Calculated properties

Calculations on BaCu13 in Fm-3c with DFT-r2SCAN yield an electron-phonon coupling strength of 0.19, a relative contribution of the three lowest phonon branches to λ of 9 %, a superconducting critical temperature Tc of 0.00 K, an anisotropic superconducting transition temperature of 0.00 K, an electronic specific heat coefficient γ including electron-phonon enhancement of 14 mJ/(K² mol of formula units) and an electronic density of states N(EF) for both spin directions of 0.36 per eV per atom. Experimentally, it has a Sommerfeld coefficient of 27 mJ/(mol K²) (from the low-temperature heat capacity, on a single crystal).